Calculated properties

Within r2SCAN+rVV10, Au4 Te3 Tl3 in P2_1/m, No. 11 is found to have a D_calc of 10.43 g/cm³, an energy above the lowest-energy combination of other phases of 18 meV atom⁻¹, an E_coh per atom of 3.15 eV atom⁻¹ and a density of states at the Fermi level of 0.18 per eV per atom.

When bulk Cr1 Si1 Te3 (layered rhombohedral R-3) is measured, the band gap is 0.4 eV (single crystal, 300 K, UV-visible absorption). A 2D sheet of Cr1 Si1 Te3 in R-3, No. 148 (1 layer) was studied in HSE, where its theoretical band gap Eg equals 1.03 eV.

Pb1 Ru1 Se1 Zr6 in P-6, No. 174 was studied in anisotropic Eliashberg theory in r2SCAN, where its Tc within anisotropic Migdal-Eliashberg theory at the r2SCAN level equals 2.6 K.

B2 MgAu in Pm-3m, No. 221 (-2.4% uniaxial strain along [001]) was studied in GGA-PBEsol, where its D_calc equals 10.64 g/cm³, its mean distance to the closest neighbouring atom equals 2.821 Å, its shortest Mg–neighbor distance in the first coordination shell equals 2.821 Å, its longest Mg–neighbour distance in the first coordination sphere equals 2.821 Å and its average transverse strain equals 1.115 %.